{"compound": "FeB3", "space_group": "Pmn21", "method": "r2SCAN meta-GGA", "largest local moment [μ_B]": 0.76, "magnetization [T]": 0.00, "modulus of the electron spin polarization P(EF) [%]": 0.00, "ferromagnetic stabilization energy relative to the lowest competing magnetic order [meV per magnetic atom]": -17.9}
{"compound": "MnCo₂", "space_group": "I4/mmm", "method": "r2SCAN meta-GGA", "largest local moment [μ_B]": 3.42, "magnetization [T]": 2.35, "modulus of the electron spin polarization P(EF) [%]": 23, "ferromagnetic stabilization energy relative to the lowest competing magnetic order [meV per magnetic atom]": 262}
{"compound": "KAgFe₂S₄", "space_group": "Pc", "method": "r2SCAN meta-GGA", "largest local moment [μ_B]": 3.37, "magnetization [T]": 0.00, "ferromagnetic stabilization energy relative to the lowest competing magnetic order [meV per magnetic atom]": -516}
{"compound": "SrCu3O4", "space_group": "Pm-3n", "method": "HSE06 hybrid DFT", "largest local moment [μ_B]": 0.67, "magnetization [T]": 0.00, "ferromagnetic stabilization energy relative to the lowest competing magnetic order [meV per magnetic atom]": -44}
{"compound": "Mn₃FeGe₂", "space_group": "Cm", "method": "r2SCAN meta-GGA", "largest local moment [μ_B]": 3.49, "magnetization [T]": 0.00, "modulus of the electron spin polarization P(EF) [%]": 0.00}
{"compound": "WMo₃₁O₄₈", "space_group": "R3", "method": "r2SCAN+U", "largest local moment [μ_B]": 1.70, "magnetization [T]": 0.00}
{"compound": "Cs₃YBiSb", "space_group": "Pmmm", "method": "r2SCAN meta-GGA", "remark": "the magnetic order is undecided", "largest local moment [μ_B]": 0.13, "magnetization [T]": 0.01, "modulus of the electron spin polarization P(EF) [%]": 54}
{"compound": "Y₅Fe₂Te₂", "space_group": "Cmcm", "method": "r2SCAN meta-GGA", "largest local moment [μ_B]": 2.37, "magnetization [T]": 0.00, "modulus of the electron spin polarization P(EF) [%]": 0.00, "ferromagnetic stabilization energy relative to the lowest competing magnetic order [meV per magnetic atom]": -11}
{"compound": "Cs2NaLuAl2V8Si14O46", "space_group": "P2", "method": "r2SCAN+U+rVV10", "largest local moment [μ_B]": 1.52, "magnetization [T]": 0.00, "ferromagnetic stabilization energy relative to the lowest competing magnetic order [meV per magnetic atom]": -31}
{"compound": "rhombohedral LaFeO₃", "method": "r2SCAN+U", "largest local moment [μ_B]": 3.92, "magnetization [T]": 0.00, "ferromagnetic stabilization energy relative to the lowest competing magnetic order [meV per magnetic atom]": -252, "measured": "LaFeO3 (Pnma): ordered moment = 3.77 μB (powder, for Fe, time-of-flight neutron diffraction); LaFeO3 (orthoferrite (perovskite), Pnma): saturation magnetisation = 0.00829 T (298 K, weak net moment of canted antiferromagnet)"}
{"compound": "MnTe₅", "space_group": "Cmmm", "method": "r2SCAN+rVV10", "largest local moment [μ_B]": 4.21, "magnetization [T]": 0.00, "modulus of the electron spin polarization P(EF) [%]": 0.00, "ferromagnetic stabilization energy relative to the lowest competing magnetic order [meV per magnetic atom]": -22}
{"compound": "CrB₂", "space_group": "I4₁/amd", "method": "r2SCAN meta-GGA", "largest local moment [μ_B]": 1.95, "magnetization [T]": 0.98, "modulus of the electron spin polarization P(EF) [%]": 76, "ferromagnetic stabilization energy relative to the lowest competing magnetic order [meV per magnetic atom]": 5, "measured": "CrB2 (P6/mmm): ordered moment = 0.5 μB (for Cr, in a cycloidal order, by neutron scattering, on a very thin sample)"}
{"compound": "YU₂O₇", "space_group": "I4", "method": "r2SCAN meta-GGA", "remark": "the magnetic order is undecided", "largest local moment [μ_B]": 0.84, "magnetization [T]": 0.09, "ferromagnetic stabilization energy relative to the lowest competing magnetic order [meV per magnetic atom]": 0.0}
{"compound": "TiRuO₄", "space_group": "Cmmm", "method": "r2SCAN meta-GGA", "largest local moment [μ_B]": 1.05, "magnetization [T]": 0.00, "modulus of the electron spin polarization P(EF) [%]": 0.00, "ferromagnetic stabilization energy relative to the lowest competing magnetic order [meV per magnetic atom]": -84}
{"compound": "Ag₁₀AuTc(PO₄)₄", "space_group": "I4̄", "method": "r2SCAN meta-GGA", "remark": "the magnetic order is undecided", "largest local moment [μ_B]": 2.17, "magnetization [T]": 0.10, "ferromagnetic stabilization energy relative to the lowest competing magnetic order [meV per magnetic atom]": -1}
{"compound": "CdNi₂O₄", "space_group": "I4₁/amd", "method": "r2SCAN+U", "largest local moment [μ_B]": 1.03, "magnetization [T]": 0.30, "ferromagnetic stabilization energy relative to the lowest competing magnetic order [meV per magnetic atom]": 2}
{"compound": "CrMnSi₄", "space_group": "P4/mmm", "method": "r2SCAN meta-GGA", "largest local moment [μ_B]": 1.22, "magnetization [T]": 0.16, "modulus of the electron spin polarization P(EF) [%]": 69, "ferromagnetic stabilization energy relative to the lowest competing magnetic order [meV per magnetic atom]": 7}
{"compound": "In₂Zr₃TiS₈", "space_group": "R3̄m", "method": "r2SCAN meta-GGA", "largest local moment [μ_B]": 0.72, "magnetization [T]": 0.00, "modulus of the electron spin polarization P(EF) [%]": 0.00, "ferromagnetic stabilization energy relative to the lowest competing magnetic order [meV per magnetic atom]": -12}
{"compound": "VWO5", "space_group": "P4/n", "method": "r2SCAN+U+rVV10", "largest local moment [μ_B]": 0.69, "magnetization [T]": 0.00, "ferromagnetic stabilization energy relative to the lowest competing magnetic order [meV per magnetic atom]": -5}
{"compound": "CeSi", "space_group": "Cmcm", "method": "r2SCAN meta-GGA", "largest local moment [μ_B]": 1.10, "magnetization [T]": 0.00, "modulus of the electron spin polarization P(EF) [%]": 0.00, "ferromagnetic stabilization energy relative to the lowest competing magnetic order [meV per magnetic atom]": -14, "measured": "CeSi (orthorhombic FeB-type, Pnma): saturation moment per atom = 0.875 μB (single crystal)"}
{"compound": "FeSe₂", "space_group": "P3̄m1", "method": "r2SCAN+rVV10", "largest local moment [μ_B]": 2.68, "magnetization [T]": 0.00, "modulus of the electron spin polarization P(EF) [%]": 0.00, "ferromagnetic stabilization energy relative to the lowest competing magnetic order [meV per magnetic atom]": -16}
{"compound": "murdochite-type Mg₆MnO₈", "method": "r2SCAN meta-GGA", "largest local moment [μ_B]": 2.55, "magnetization [T]": 0.00, "ferromagnetic stabilization energy relative to the lowest competing magnetic order [meV per magnetic atom]": -3}
{"compound": "GdMgPd", "space_group": "P-62m", "method": "r2SCAN meta-GGA", "remark": "the magnetic order is undecided", "largest local moment [μ_B]": 7.19, "magnetization [T]": 1.34, "modulus of the electron spin polarization P(EF) [%]": 19, "ferromagnetic stabilization energy relative to the lowest competing magnetic order [meV per magnetic atom]": 3}
{"compound": "FeCoB₂", "space_group": "P2₁/m", "method": "r2SCAN meta-GGA", "largest local moment [μ_B]": 1.88, "magnetization [T]": 0.00, "modulus of the electron spin polarization P(EF) [%]": 0.00, "ferromagnetic stabilization energy relative to the lowest competing magnetic order [meV per magnetic atom]": -46}
{"compound": "Sc₄B₃Bi", "space_group": "P321", "method": "r2SCAN meta-GGA", "remark": "the magnetic order is undecided", "largest local moment [μ_B]": 0.36, "magnetization [T]": 0.12, "modulus of the electron spin polarization P(EF) [%]": 32}